hexagonal Ir₃Ni [#187] was studied in r²SCAN, where its interband ε2 (0.5 eV) equals 215, its interband ε2 (0.75 eV) equals 122, its interband ε2 (1 eV) equals 71, its interband ε2 (1.25 eV) equals 44, its interband ε2 (1.5 eV) equals 36 and its interband ε2 (2 eV) equals 32.
monoclinic Se₄TeV [#12] was studied in r2SCAN+rVV10, where its electrons per atom (filled shells, V 3d) equals 3.7, its band centre from the Fermi level (filled shells, V 3d) equals -1.91 eV, its electrons per atom (filled shells, Te 5s) equals 1.9, its band centre from the Fermi level (filled shells, Te 5s) equals -12.04 eV, its electrons per atom (filled shells, Te 5p) equals 3.2 and its electrons per atom (filled shells, Se 4p) equals 4.4.
Within r²SCAN, NASICON-type O₂₄P₆SrTi₄ is found to have an energy above hull of 0.0 meV/atom, a cohesive energy of 5.97 eV/atom and a density of 3.11 g/cm³.
Within r²SCAN, tetragonal Ca₂LaOSn [#123] is found to have a colour CIELAB (L*) of 68, a colour CIELAB (a*) of -2, a colour CIELAB (b*) of -4 and a colour CIELAB (C*) of 4.
Within r²SCAN, Sr12Co10O27 [P1] (remark: the magnetic order is undecided) is found to have a largest atomic moment of 2.42 μB, a magnetisation of 0.07 T and a lead of parallel spins over the best other order of -3 meV per magnetic atom.
Within r²SCAN, tetragonal Rh₄TiZn₃ [#123] is found to have a resistivity times mean free path along worst axis of 15.3 ×10⁻¹⁶ Ω m².
LiNbO3-type MgTiO3 [R3c] was studied in GGA-PBEsol, where its volume equals 10.2 Å³/atom. In the lab, MgTiO3 (R-3) shows a volume of 10.25 Å³/atom (diffraction).
TiTaOs2 [Fm-3m] was studied in r²SCAN, where its shear modulus equals 123 GPa and its Young's modulus equals 324 GPa.